Simulation summary

r²SCAN run on AlB3N4 in P-4m2 (remark: without LO-TO splitting) finished: highest phonon wavenumber at q = 0 (without LO–TO splitting) = 1183 cm⁻¹
MACE-MPA-0 (machine-learned potential) run on Cd3MgS2Se2 in R3m (remark: without LO-TO splitting) finished: highest phonon wavenumber at q = 0 (without LO–TO splitting) = 285 cm⁻¹
r2SCAN, harmonic run on CuAs2O4 in P42/mbc (remark: without LO-TO splitting) finished: highest phonon wavenumber at q = 0 (without LO–TO splitting) = 784 cm⁻¹; vs measured: highest zone-centre phonon = 810 cm⁻¹ (micro-Raman)
r²SCAN run on Sr4MgSi2N6 in Fddd (remark: without LO-TO splitting) finished: highest phonon wavenumber at q = 0 (without LO–TO splitting) = 907 cm⁻¹
r²SCAN run on BiIn2SbSe4 in P2/m, biaxial ε∥ = +0.8%, (001) plane (remark: without LO-TO splitting) finished: highest phonon wavenumber at q = 0 (without LO–TO splitting) = 135 cm⁻¹
optB88-vdW run on BiCa2I in R-3m (remark: without LO-TO splitting) finished: highest phonon wavenumber at q = 0 (without LO–TO splitting) = 200 cm⁻¹
r²SCAN run on Cd2Zn2SSe3 in R3m (remark: without LO-TO splitting) finished: highest phonon wavenumber at q = 0 (without LO–TO splitting) = 288 cm⁻¹
r2SCANh run on calcite-type GaBO3 in R-3c (remark: without LO-TO splitting) finished: highest phonon wavenumber at q = 0 (without LO–TO splitting) = 1267 cm⁻¹
SevenNet-l3i5 (machine-learned potential) run on Pd5Hf in Cmmm (remark: without LO-TO splitting) finished: highest phonon wavenumber at q = 0 (without LO–TO splitting) = 190 cm⁻¹
MACE-MPA-0 (machine-learned potential) run on Mg2Zn3Te2O3 in P1 (remark: without LO-TO splitting) finished: highest phonon wavenumber at q = 0 (without LO–TO splitting) = 448 cm⁻¹
GGA-PBEsol run on SnHgLi2S2Se2 in Fmm2 (remark: without LO-TO splitting) finished: highest phonon wavenumber at q = 0 (without LO–TO splitting) = 395 cm⁻¹
PET-OMat-S (machine-learned potential) run on 1T-PdTe2, -0.75% uniaxial strain parallel to [0001] (remark: without LO-TO splitting) finished: highest phonon wavenumber at q = 0 (without LO–TO splitting) = 184 cm⁻¹
r2SCAN+rVV10 run on BaMo3Te3 in P63/m (remark: without LO-TO splitting) finished: highest phonon wavenumber at q = 0 (without LO–TO splitting) = 265 cm⁻¹
r2SCAN+D3(BJ) run on Sr2HgMoO6 in I4/m (remark: without LO-TO splitting) finished: highest phonon wavenumber at q = 0 (without LO–TO splitting) = 794 cm⁻¹
HSE run on Ti6C in P-31m, with the lattice vectors of Ti6N (remark: without LO-TO splitting) finished: highest phonon wavenumber at q = 0 (without LO–TO splitting) = 631 cm⁻¹
r²SCAN run on Al4Ni3Fe in P4/mmm (remark: without LO-TO splitting) finished: highest phonon wavenumber at q = 0 (without LO–TO splitting) = 385 cm⁻¹
SevenNet-l3i5 (machine-learned potential) run on SnSe2O6 in P21/c, biaxial ε∥ = -1.2%, (100) plane (remark: without LO-TO splitting) finished: highest phonon wavenumber at q = 0 (without LO–TO splitting) = 827 cm⁻¹
r²SCAN run on InSc3N4 in Pm-3m, under 3 GPa pressure (remark: without LO-TO splitting) finished: highest phonon wavenumber at q = 0 (without LO–TO splitting) = 555 cm⁻¹
PET-OMat-S (machine-learned potential) run on MoMn2N in R-3m (remark: not the ground state; without LO-TO splitting) finished: highest phonon wavenumber at q = 0 (without LO–TO splitting) = 516 cm⁻¹
r²SCAN run on GdP5 in P21/m (remark: without LO-TO splitting) finished: highest phonon wavenumber at q = 0 (without LO–TO splitting) = 504 cm⁻¹
r2SCAN+D3 run on WZnO4 in P2/c (remark: without LO-TO splitting) finished: highest phonon wavenumber at q = 0 (without LO–TO splitting) = 906 cm⁻¹; vs measured: highest zone-centre phonon = 906 cm⁻¹ (Raman spectroscopy)
SevenNet-0+D3(BJ) (machine-learned potential) run on VAsO5 in P4/nmm (remark: without LO-TO splitting) finished: highest phonon wavenumber at q = 0 (without LO–TO splitting) = 1000 cm⁻¹
GGA-PBEsol run on Bi3Zn4Cs in P4/mmm (remark: without LO-TO splitting) finished: highest phonon wavenumber at q = 0 (without LO–TO splitting) = 162 cm⁻¹
r2SCAN+rVV10 run on VSrBaS4 in P21/m (remark: without LO-TO splitting) finished: highest phonon wavenumber at q = 0 (without LO–TO splitting) = 478 cm⁻¹